Simulation summary

r²SCAN run on Ba2SrY2Cu2PtO10 [C2/m, monoclinic] finished: theoretical least direct gap = 1.64 eV, theoretical band gap with spin-orbit coupling = 1.49 eV
r²SCAN run on CdBeS2 [I-42d, tetragonal] finished: theoretical least direct gap = 2.97 eV
HSE06 run on Sr4Ru2O9 [P321, trigonal] finished: theoretical least direct gap = 2.76 eV
HSE06 run on terlinguaite (Hg2OCl) finished: theoretical least direct gap = 3.19 eV, theoretical band gap with spin-orbit coupling = 2.89 eV, theoretical least direct gap with spin-orbit coupling = 3.19 eV
HSE06 run on C9H4Cl6O4 [P21, monoclinic] finished: theoretical least direct gap = 4.95 eV, theoretical band gap with spin-orbit coupling = 4.94 eV
HSE06 run on Rb4CuAgP2 [C2/m, monoclinic] finished: theoretical least direct gap = 1.83 eV, theoretical band gap with spin-orbit coupling = 1.83 eV
HSE06 run on RbBrF6 [R-3, rhombohedral] finished: theoretical least direct gap = 5.26 eV, theoretical band gap with spin-orbit coupling = 5.01 eV, theoretical least direct gap with spin-orbit coupling = 5.04 eV
HSE06 run on NaOsO3 [R-3, rhombohedral] finished: theoretical least direct gap = 2.46 eV, density = 6.88 g/cm³; vs experiment: NaOsO3 (Pnma): band gap 0.1 eV (extrapolated to 0 K, by optical conductivity)
HSE06 run on KNaCaSiS4 [P2, monoclinic] finished: theoretical least direct gap = 4.04 eV, density = 2.22 g/cm³, energy above competing phases = 46 meV/atom
HSE06 run on YSiTe3 [P-31m, trigonal] finished: theoretical least direct gap = 1.71 eV, theoretical band gap with spin-orbit coupling = 1.21 eV, theoretical least direct gap with spin-orbit coupling = 1.53 eV
HSE06 run on K2MnV2O7 [P-421m] finished: theoretical least direct gap = 3.47 eV
HSE06 run on PtC2O2Cl2 [Pma2, orthorhombic] finished: theoretical least direct gap = 3.51 eV
HSE06 run on Cs2GeF6 [Fm-3m] finished: theoretical least direct gap = 8.75 eV
B3LYP run on m-HfO2 finished: theoretical least direct gap = 6.09 eV; vs experiment: smallest direct gap 5.61 eV (monoclinic, powder, 300 K, diffuse reflectance)
HSE06 run on PtTiS4 [C2/m] finished: theoretical least direct gap = 1.27 eV, theoretical band gap with spin-orbit coupling = 1.17 eV, theoretical least direct gap with spin-orbit coupling = 1.25 eV
HSE06 run on KNa2MgH5 [Immm, orthorhombic] finished: theoretical least direct gap = 4.48 eV, theoretical band gap with spin-orbit coupling = 3.92 eV
HSE06 run on Fr2NpI6 [Fm-3m, cubic] finished: theoretical least direct gap = 2.22 eV
HSE06 run on C10H9NO3 [P-1, triclinic] finished: theoretical least direct gap = 4.84 eV, theoretical band gap with spin-orbit coupling = 4.80 eV
r²SCAN run on Tl2Rh2PuO6 [C2/m, monoclinic] finished: theoretical least direct gap = 0.18 eV, theoretical band gap with spin-orbit coupling = 0.00 eV
r2SCANh run on Ga2VO4 [Imma, orthorhombic] finished: theoretical least direct gap = 0.61 eV, density = 5.85 g/cm³, energy above competing phases = 54 meV/atom
HSE06 run on NaBeBO3 [P-1] finished: theoretical least direct gap = 6.73 eV, theoretical band gap with spin-orbit coupling = 6.65 eV
HSE06 run on KSmO2 [I41/amd] (remark: 4f levels left out) finished: theoretical least direct gap = 4.57 eV
HSE06 run on MoO3 [Cmcm, orthorhombic] finished: theoretical least direct gap = 2.83 eV, theoretical band gap with spin-orbit coupling = 2.74 eV; vs experiment: MoO3 (orthorhombic alpha-MoO3, Pnma): smallest direct gap 3.2 eV (nanostructure, diffuse reflectance spectroscopy), band gap 3.2 eV
HSE06 run on Tl5IF4 [C2/m, monoclinic] finished: theoretical least direct gap = 2.55 eV, theoretical band gap with spin-orbit coupling = 2.16 eV, theoretical least direct gap with spin-orbit coupling = 2.30 eV